Y2PdZn3 (space group Pmm2) by r2SCAN meta-GGA -> energy above hull (E_hull) 34 meV atom⁻¹, E_coh 3.37 eV per atom, total DOS at the Fermi energy 0.59 per eV per atom, Sommerfeld parameter γ from the bare DOS at EF 8.34 mJ/(mol K²), mass density 6.64 g/cm³
YMg2Ag (space group Cmcm) by r2SCAN meta-GGA -> energy above hull (E_hull) 6 meV atom⁻¹, E_coh 2.82 eV per atom, total DOS at the Fermi energy 0.59 per eV per atom, Sommerfeld parameter γ from the bare DOS at EF 5.56 mJ/(mol K²), mass density 4.37 g/cm³
MgGa6Al3 (space group P21/m) by r2SCAN meta-GGA -> energy above hull (E_hull) 103 meV atom⁻¹, E_coh 2.90 eV per atom, total DOS at the Fermi energy 0.38 per eV per atom, Sommerfeld parameter γ from the bare DOS at EF 9.0 mJ/(mol K²), mass density 5.06 g/cm³
NaNpPd2P2 (space group P-3m1) by r2SCAN meta-GGA -> energy above hull (E_hull) 0.0 meV atom⁻¹, E_coh 4.28 eV per atom, total DOS at the Fermi energy 0.39 per eV per atom, Sommerfeld parameter γ from the bare DOS at EF 5.52 mJ/(mol K²), mass density 7.56 g/cm³, formation energy per atom including spin-orbit coupling -0.856 eV per atom
CaRhSi5 (space group P4/mmm) by PBEsol+DMFT -> electronic specific heat coefficient 5.033 mJ/(mol K²)
ordered GaSb0.5P0.5 (space group I-42d) by a learned potential, harmonic, at constant volume, without any electrons' part, on a structure that the potential relaxed and DFT didn't -> constant-volume heat capacity CV at 298 K (MLIP, harmonic approximation) 45.4 J/(mol K)
Sr6Ni5O15 (space group R32) by r2SCAN+U -> V(300 K) 12.57 Å3/atom, density at 300 K 5.38 g/cm³, static bulk modulus B0 115 GPa, bulk modulus (0 K) 112 GPa, bulk modulus (300 K) 109 GPa, Cp at 300 K 517 J/(mol K)
NbRu4Al3 (space group P4/mmm) by PBEsol+DMFT -> electronic specific heat coefficient 10.632 mJ/(mol K²)
Sr8GaGe2 (space group C2/m) by r2SCAN meta-GGA -> energy above hull (E_hull) 78 meV atom⁻¹, E_coh 2.64 eV per atom, total DOS at the Fermi energy 0.37 per eV per atom, Sommerfeld parameter γ from the bare DOS at EF 9.6 mJ/(mol K²), mass density 3.68 g/cm³
PbZrO3 (space group P21/c) by r2SCAN meta-GGA -> vibrational contribution to the entropy at 50 K 16.0 J/(mol K), vibrational contribution to the entropy at 100 K 42.5 J/(mol K), vibrational contribution to the entropy at 200 K 90.5 J/(mol K), vibrational contribution to the entropy at 298 K 128.5 J/(mol K), vibrational contribution to the entropy at 600 K 207.0 J/(mol K), vibrational contribution to the entropy at 1000 K 268.5 J/(mol K)
Cr2Ru3Al (space group P4/mmm) by PBEsol+DMFT -> electronic specific heat coefficient 42.534 mJ/(mol K²)
Sc6Pt5Ge (space group P2/m) by r2SCAN meta-GGA -> energy above hull (E_hull) 56 meV atom⁻¹, E_coh 5.91 eV per atom, total DOS at the Fermi energy 0.49 per eV per atom, Sommerfeld parameter γ from the bare DOS at EF 13.8 mJ/(mol K²), mass density 10.2 g/cm³, formation energy per atom including spin-orbit coupling -1.182 eV per atom
Sr2PdIn6 (space group P-3m1) by r2SCAN meta-GGA -> energy above hull (E_hull) 77 meV atom⁻¹, E_coh 2.95 eV per atom, total DOS at the Fermi energy 0.47 per eV per atom, Sommerfeld parameter γ from the bare DOS at EF 9.90 mJ/(mol K²), mass density 6.80 g/cm³
RhUS3 (space group Pnma) by r2SCAN meta-GGA -> energy above hull (E_hull) 25 meV atom⁻¹, E_coh 5.27 eV per atom, total DOS at the Fermi energy 0.43 per eV per atom, Sommerfeld parameter γ from the bare DOS at EF 5.05 mJ/(mol K²), mass density 7.77 g/cm³, formation energy per atom including spin-orbit coupling -1.308 eV per atom
Fe5Si3 (space group P63/mcm) by r2SCAN meta-GGA -> energy above hull (E_hull) 6 meV atom⁻¹, E_coh 4.91 eV per atom, total DOS at the Fermi energy 0.56 per eV per atom, Sommerfeld parameter γ from the bare DOS at EF 10.48 mJ/(mol K²), mass density 6.61 g/cm³; vs experiment: density = 6.474 g/cm³ (X-ray)
Ca2RhPtGe4 (space group Amm2) by r2SCAN meta-GGA -> energy above hull (E_hull) 80 meV atom⁻¹, E_coh 4.54 eV per atom, total DOS at the Fermi energy 0.35 per eV per atom, Sommerfeld parameter γ from the bare DOS at EF 6.64 mJ/(mol K²), mass density 7.23 g/cm³, formation energy per atom including spin-orbit coupling -0.687 eV per atom
Sc2NiIr (space group Fm-3m) by r2SCAN meta-GGA -> energy above hull (E_hull) 0.0 meV atom⁻¹, E_coh 5.78 eV per atom, total DOS at the Fermi energy 0.54 per eV per atom, Sommerfeld parameter γ from the bare DOS at EF 5.12 mJ/(mol K²), mass density 8.75 g/cm³, formation energy per atom including spin-orbit coupling -0.816 eV per atom
BaCaTaNbO6 (space group F-43m), on the lattice of BaSrTaNbO6 by PBEsol+DMFT -> electronic specific heat coefficient 8.72 mJ/(mol K²)
scheelite-type CaMoO4 (space group I41/a) by r2SCAN, harmonic -> upper-to-lower edge frequency ratio of the lowest phonon band gap (r2SCAN, 1 if no gap) 1.74, zero-point energy EZP from r2SCAN phonons 70.0 meV atom⁻¹, r2SCAN vibrational entropy at 298 K 120.6 J/(mol K); vs experiment: standard entropy = 122 J/(mol K) (298.15 K, low-temperature calorimetry)
GeSi11 (space group Pmm2) by r2SCAN meta-GGA -> lowest optical-branch frequency at the BZ center (negative for an imaginary mode) 94.85 cm^-1, mean linear expansion coefficient α at 300 K 2.808 ×10⁻⁶ K⁻¹, Gruneisen gamma at 300 K 0.491, constant-pressure heat capacity at 300 K 240.4 J/(mol K), entropy at 298.15 K 238.1 J/(mol K)
Ti6NbSn (space group Amm2) by r2SCAN meta-GGA -> energy above hull (E_hull) 49 meV atom⁻¹, E_coh 4.86 eV per atom, total DOS at the Fermi energy 0.81 per eV per atom, Sommerfeld parameter γ from the bare DOS at EF 15.20 mJ/(mol K²), mass density 5.81 g/cm³, formation energy per atom including spin-orbit coupling -0.130 eV per atom
K2Li14Zr3O14 (space group Immm) by r2SCAN meta-GGA -> isochoric molar heat capacity at 50 K 63 J/(mol K), isochoric molar heat capacity at 100 K 195 J/(mol K), isochoric molar heat capacity at 200 K 455 J/(mol K), isochoric molar heat capacity at 298 K 604 J/(mol K), isochoric molar heat capacity at 600 K 756 J/(mol K), isochoric molar heat capacity at 1000 K 799 J/(mol K)
Ba2AgO2F (space group R-3m) by r2SCAN meta-GGA -> vibrational contribution to the entropy at 50 K 38.4 J/(mol K), vibrational contribution to the entropy at 100 K 88.8 J/(mol K), vibrational contribution to the entropy at 200 K 163.8 J/(mol K), vibrational contribution to the entropy at 298 K 215.4 J/(mol K), vibrational contribution to the entropy at 600 K 314.4 J/(mol K), vibrational contribution to the entropy at 1000 K 389.4 J/(mol K)
Ni2Rh3Ir2 (space group P-1) by r2SCAN meta-GGA -> energy above hull (E_hull) 35 meV atom⁻¹, E_coh 5.68 eV per atom, total DOS at the Fermi energy 1.29 per eV per atom, Sommerfeld parameter γ from the bare DOS at EF 21.28 mJ/(mol K²), mass density 14.72 g/cm³, formation energy per atom including spin-orbit coupling 0.004 eV per atom
Sc3ZrTi (space group Amm2) by r2SCAN meta-GGA -> energy above hull (E_hull) 78 meV atom⁻¹, E_coh 4.42 eV per atom, total DOS at the Fermi energy 0.87 per eV per atom, Sommerfeld parameter γ from the bare DOS at EF 10.25 mJ/(mol K²), mass density 3.97 g/cm³
La2MnZnN (space group P4/mmm) by r2SCAN meta-GGA -> energy above hull (E_hull) 2 meV atom⁻¹, E_coh 4.22 eV per atom, total DOS at the Fermi energy 0.29 per eV per atom, Sommerfeld parameter γ from the bare DOS at EF 3.40 mJ/(mol K²), mass density 6.43 g/cm³
Sc6Te3Se2 (space group C2/m) by r2SCAN, harmonic -> upper-to-lower edge frequency ratio of the lowest phonon band gap (r2SCAN, 1 if no gap) 1.06, zero-point energy EZP from r2SCAN phonons 27.2 meV atom⁻¹, r2SCAN vibrational entropy at 298 K 410 J/(mol K)
La2Ag3InAl4 (space group P-4m2) by r2SCAN meta-GGA -> energy above hull (E_hull) 28 meV atom⁻¹, E_coh 3.75 eV per atom, total DOS at the Fermi energy 0.38 per eV per atom, Sommerfeld parameter γ from the bare DOS at EF 9.1 mJ/(mol K²), mass density 6.26 g/cm³
orthorhombic perovskite CaVO3 by PBEsol+DMFT -> electronic specific heat coefficient 9.640 mJ/(mol K²); vs experiment: Sommerfeld coefficient = 9.25 mJ/(mol K²) (below 20 K, by heat-pulse calorimetry, on a polycrystal)
Hf2CoNi6, (001) film, about 12 Å thick (on the ordered crystal's own axes), with Pd for the outermost Ni by PBEsol+DMFT -> electronic specific heat coefficient 28.998 mJ/(mol K²)
VCoGa5 (space group P4/mmm) by r2SCAN meta-GGA -> energy above hull (E_hull) 77 meV atom⁻¹, E_coh 3.54 eV per atom, total DOS at the Fermi energy 0.42 per eV per atom, Sommerfeld parameter γ from the bare DOS at EF 7.00 mJ/(mol K²), mass density 7.39 g/cm³
HoNi2B2 (space group C2/c) by r2SCAN meta-GGA -> energy above hull (E_hull) 0.0 meV atom⁻¹, total DOS at the Fermi energy 0.44 per eV per atom, Sommerfeld parameter γ from the bare DOS at EF 5.25 mJ/(mol K²), mass density 8.52 g/cm³